Simulation summary

[HSE06 hybrid DFT] kyanite (Al₂SiO₅), +3% [010] uniaxial strain: volume per atom = 9 Å^3/atom [measured: unstrained Al2SiO5 (P-1): volume 9.17 Å³/atom (diffraction)]
[HSE06 hybrid DFT] CuMgS₂O₈ in P2₁/c, no. 14: maximum absolute site-projected moment within Cu spheres = 0.79 μ_B
[r2SCAN meta-GGA] ScMgCoPt in F-43m: mean Bader charge on scandium atoms = 1.58 e, mean Bader charge on magnesium atoms = 1.58 e, mean Bader charge on cobalt atoms = -0.78 e, mean Bader charge on platinum atoms = -2.39 e
[r2SCAN meta-GGA] Au₅K in P6/mmm, no. 191: shear modulus of elasticity = 31 GPa, Young modulus = 83 GPa
[r2SCAN+U+rVV10] CrCu₂KCl₈ in P1̄, no. 2: volume per atom = 24 Å^3/atom
[r2SCAN meta-GGA] NiYBN in P4/nmm, no. 129: abs. cross section per particle volume (small sphere in water, 400–700 nm) = 20 μm²/μm³, abs. cross section per particle volume (small sphere in water, 700–1350 nm) = 14 μm²/μm³
[r2SCAN meta-GGA] ZnCu₄Y₂Ge₃ in P4̄m2, no. 115: imaginary dielectric function ε_2 (interband only) at 0.5 eV = 77, imaginary dielectric function ε_2 (interband only) at 0.75 eV = 42, imaginary dielectric function ε_2 (interband only) at 1 eV = 26, imaginary dielectric function ε_2 (interband only) at 1.25 eV = 18, imaginary dielectric function ε_2 (interband only) at 1.5 eV = 14, imaginary dielectric function ε_2 (interband only) at 2 eV = 12
[rVV10] C₄H₈N₁₀O₈ in P1̄, no. 2, under 1 GPa pressure (remark: without LO-TO splitting): highest phonon wavenumber at q = 0 (without LO–TO splitting) = 3350 1/cm
[r2SCAN meta-GGA] MgNb3O8 in Cm, (010) surface, ending in MgNb3O8 over MgNb3O8, from the bulk band edges: surface ionization energy = 3.7 eV
[r2SCAN meta-GGA] In₈Mg₃Ba₃ in Immm, no. 71: volume per atom = 29 Å^3/atom
[r2SCAN meta-GGA] AlAu₃Ba₄ in Pmm2, no. 25, neutral aluminum-on-gold antisite (site 2 of 3), 32-atom cell, chemical potentials of the pure elements: defect formation enthalpy ΔH_f = 1.3 eV
[r2SCAN meta-GGA] PtRh₃Sr₂ in R3̄m, no. 166: reflectance (λ = 450 nm) = 52 %, reflectance (λ = 550 nm) = 65 %, reflectance (λ = 633 nm) = 69 %, reflectance (λ = 650 nm) = 70 %